compound & space group & case & experiment & functional & remark & result \\
\hline
InSiTe3 & C2/m & I on Te's site, site 4i at 0.25 0 0.26 & - & HSE06 & further charges may be stable & (+1/0) charge transition level above the VBM 1.07 eV; (+1/0) charge transition level below the CBM 0.03 eV \\
YPt$_{5}$Sb & P4/mmm & - & - & PBEsol with spin–orbit coupling & - & a-axis plasma energy 2.0 eV; plasma energy along the c axis 2.7 eV \\
Eu$_{2}$CdAs$_{2}$ & Cmc2$_{1}$ & - & volume = 28.06 Å³/atom (150 K, diffraction) & r2SCAN+rVV10 & - & V/N 26.6 A^3/atom \\
C$_{16}$H$_{10}$O$_{4}$ & P2$_{1}$/c & - & - & r2SCAN+rVV10 & - & energy above the ground-state hull 326 meV atom⁻¹; cohesive energy per atom 5.39 eV per atom; density 1.53 g/cm3 \\
ordered W$_{0.5}$Mo$_{0.5}$ & Fd-3m & - & - & r2SCAN & - & lightness in the CIE L*a*b* color space 80; CIELAB a* 1; colour coordinate b* 1; C*$_{ab}$ 1 \\
Tl$_{3}$Y$_{2}$NpTe$_{6}$ & C2/m & - & - & r2SCAN+rVV10 shifted to the HSE06 gap & - & computed absorption edge offset above E$_{g}$ 1.00 eV; threshold energy for direct absorption of 10 per micrometer 2.28 eV; absorption coefficient at 589 nm from direct transitions 3.4 per μm; ideal solar cell efficiency η (thickness L = 0.5 μm, direct absorption) 9.6 % \\
BiAlF6 & R-3 & at 8 GPa & - & HSE06 & - & relative volume variation -23.03 % \\
Co$_{2}$Ir$_{3}$ & R-3m & - & - & r2SCAN & - & NN Co–Ir separation 2.58 Å \\
CaAl$_{2}$SiO$_{6}$ & C2 & - & - & an estimate of Ce³⁺'s light (r2SCAN+U ΔSCF and a learned potential's force constants, scaled to measurement) & - & estimated Ce³⁺ 5d→4f emission energy 3.24 eV \\
BeB12C2 & R-3m & - & - & r2SCAN & - & n(B 2p) per atom summed over filled states 2.3; n(C 2p) per atom summed over filled states 3.3; centre of gravity of the occupied C 2p states with respect to the top of the valence band -4.09 eV \\
Mg$_{2}$IrAl$_{3}$ & P6$_{3}$/mmc & - & - & r2SCAN & - & absorption cross section per particle volume (C$_{abs}$/V) for a small sphere immersed in water, 400 to 700 nm 13 μm²/μm³; absorption cross section per particle volume (C$_{abs}$/V) for a small sphere immersed in water, 700 to 1350 nm 6.5 μm²/μm³ \\
Tl$_{3}$PaSn$_{2}$S$_{6}$ & C2/m & - & - & r2SCAN+rVV10 & - & ⟨q$_{Bader}$⟩(Tl) 0.60 e; ⟨q$_{Bader}$⟩(Pa) 2.28 e; ⟨q$_{Bader}$⟩(Sn) 1.11 e; ⟨q$_{Bader}$⟩(S) -1.05 e \\
Sr$_{4}$InSi$_{3}$ & Pmm2 & - & - & r2SCAN & - & n(In 5s) per atom summed over filled states 1.4; mean energy of the filled indium 5s states measured from the Fermi level -5.44 eV; n(In 5p) per atom summed over filled states 2.8; mean energy of the filled indium 5p states measured from the Fermi level -1.69 eV; n(Si 3p) per atom summed over filled states 3.6; mean energy of the filled silicon 3p states measured from the Fermi level -2.09 eV \\
Sn$_{4}$Ge$_{2}$S$_{3}$Te$_{3}$ & P2/m & external pressure of 1.5 GPa & - & vdW-DF3-opt2 & - & V/N 26.2 A^3/atom \\
SrAl$_{2}$S$_{4}$ (strontium thioaluminate) & I422 & - & - & PBEsol & - & E$_{f}$ -1.46 eV per atom \\
L21 ScPd$_{2}$Ga & - & - & - & r2SCAN & - & pressure coefficient of the highest-frequency mode 3.2 cm-1/GPa; mode Grüneisen parameter γ of the highest optical phonon 1.92; lowest mode Grüneisen constant from 50 cm-1 upwards 1.92; K 142 GPa \\
SrBiS$_{2}$F & P4/nmm & electron carriers & - & HSE06 with spin–orbit coupling & - & Seebeck coefficient at 600 K and a carrier concentration of 1e+18 cm⁻³ -530 μV/K; Seebeck coefficient at 600 K and a carrier concentration of 1e+19 cm⁻³ -345 μV/K; Seebeck coefficient at 600 K and a carrier concentration of 1e+20 cm⁻³ -149 μV/K; Seebeck coefficient at 600 K and a carrier concentration of 1e+21 cm⁻³ -34 μV/K \\
KAsO2 & Pbcm & - & - & HSE06 & - & computed energy gap 5.13 eV \\
CsCuS$_{4}$ & P-1 & - & - & r2SCAN+rVV10 shifted to the HSE06 gap & - & computed absorption edge offset above E$_{g}$ 0.10 eV; threshold energy for direct absorption of 10 per micrometer 2.69 eV; absorption coefficient at 589 nm from direct transitions 0.00 per μm; ideal solar cell efficiency η (thickness L = 0.5 μm, direct absorption) 15.5 % \\
CuPdSbS$_{3}$ & P2$_{1}$2$_{1}$2$_{1}$ & copper vacancy & - & r2SCAN with HSE06 band edges & - & (0/−1) charge transition level above the VBM 0.03 eV; (0/−1) charge transition level below the CBM 1.32 eV \\
PrTeCl & P4/nmm & hole transport & - & HSE06 & - & Seebeck coefficient at 600 K and a carrier concentration of 1e+18 cm⁻³ 588 μV/K; Seebeck coefficient at 600 K and a carrier concentration of 1e+19 cm⁻³ 391 μV/K; Seebeck coefficient at 600 K and a carrier concentration of 1e+20 cm⁻³ 198 μV/K; Seebeck coefficient at 600 K and a carrier concentration of 1e+21 cm⁻³ 60 μV/K \\
(11-3)-oriented double perovskite Ca$_{2}$ScTaO$_{6}$ surface & - & - & - & r2SCAN & - & specific surface energy 1.43 J/m2 \\
(10-11)-oriented V$_{10}$Si$_{6}$C surface & P-31m & V-terminated, with VSi beneath & - & r2SCAN & - & specific surface energy 2.72 J/m2 \\
WO3 & P-421m & W 4f core level, reference: tungsten, in space group 229 & - & r2SCAN & - & core-level-to-VBM binding energy difference 33.35 eV; BE shift 1.95 eV; initial-state component of the XPS chemical shift 0.47 eV; final-state part of the XPS binding energy shift 1.48 eV \\